Simulation summary

Ti8Si7Ge [C2/m], neutral Ti vacancy (site 1 of 3), 32-atom cell, from the pure elements by PBE (remark: doubtful: it includes the strain energy of another functional's geometry) → energy of formation 1.3 eV
CuBa2O2Cl [R-3m], +1.5% strain along the [0001] axis, no transverse cell relaxation by HSE06 → calculated smallest direct gap 3.974 eV
IO2F [P212121] by r2SCAN+D4 → cell volume per atom 15 Å^3/atom
PbCs2Cl6 [Fm-3m], (001) in-plane biaxial strain of -1.2% by PBEsol → lowest zone-center optical phonon frequency (negative if imaginary) 42.40 cm^-1
AlSb2S4Br [C2/m] by r2SCAN+D4 → mass per unit volume 4.27 g/cm^3, decomposition energy (negative if stable) 28 meV atom⁻¹
BP grown in a hydrogen ambient (10^−1 bar, 1000 °C, anion share 0) with Be at a doping level of 10^18.5 cm⁻³ and given a post-growth anneal at 600 °C by VASP (PBEsol) → log₁₀(p/cm⁻³) 18.28, thermodynamic supersaturation -0.334 eV
CdCl2 [R-3m], at a pressure of 1.5 GPa by PBE+D3 → calculated VBM–CBM gap 3.4 eV [experiment: CdCl2 (R-3m) at ambient pressure: band gap = 6.4 eV (single crystal, near-normal-incidence reflectance)]
B2 AuY by r2SCAN → incompressibility 95 GPa
SnHfSSe3 [P3m1], (0001) in-plane biaxial strain of +1.5% by LDA → calculated VBM–CBM gap 0.4 eV
FeCa2LiN2 [P4_2/mcm] by HSE06 → net magnetization 0.0 μ_B/atom
NaOH·2H2O [Cm] by r2SCAN+rVV10 → formation enthalpy -1.2 eV atom⁻¹
CsZn3ScTe5 [R3m] by r2SCAN → mass per unit volume 5.30 g/cm^3, decomposition energy (negative if stable) 33 meV atom⁻¹, cohesive energy 2.96 eV atom⁻¹
ordered In2Te0.5Se2.5 [P1] by r2SCAN+rVV10, averaged at 300 K → mean hole effective mass mh* 0.75 mₑ
SrGeTeS [P2_1/m] by r2SCAN → calculated direct band gap 0.91 eV
TcScC2 [P6_3/mmc] by r2SCAN → cell volume per atom 11 Å^3/atom
AlCdKSb2 [Cmme] by r2SCAN+rVV10 → mass per unit volume 4.65 g/cm^3, decomposition energy (negative if stable) 28 meV atom⁻¹, cohesive energy 2.70 eV atom⁻¹
BN [F-43m], -3% uniaxial strain along [110] by PBE → cell volume per atom 6 Å^3/atom [experiment: unstrained BN (F-43m): volume = 5.91 Å³/atom (diffraction)]
Zn2Sn2SbP3 [Pmm2] by HSE06 → calculated direct band gap 0.66 eV
PdMg2Sb [Fm-3m] by r2SCAN → calculated VBM–CBM gap 0.0 eV
TaAlCaO5 [C2/c] by r2SCAN → mass per unit volume 5.41 g/cm^3, cohesive energy 6.80 eV atom⁻¹
LuAgTe2 [P-3m1] by r2SCAN+rVV10 → mass per unit volume 8.14 g/cm^3, decomposition energy (negative if stable) 9 meV atom⁻¹, cohesive energy 4.18 eV atom⁻¹ [experiment: LuAgTe2 (trigonal, CuScS2 type, P3m1): density = 8.06 g/cm³ (X-ray)]
Os3HfB [Pm-3m] by r2SCAN → formation enthalpy -0.4 eV atom⁻¹
ordered GaTe0.5Se0.5 [P6_3mc], two-dimensional crystal, 3-layer stack by PBE+D3(BJ) → cleaving energy 0.3 J/m^2
ordered CaW0.5Mo0.5O4 [C2], (010) in-plane biaxial strain of -1% by PBE → strain energy 1.191 meV atom⁻¹, mean in-plane stress σ∥ (positive = tensile) -1.230 GPa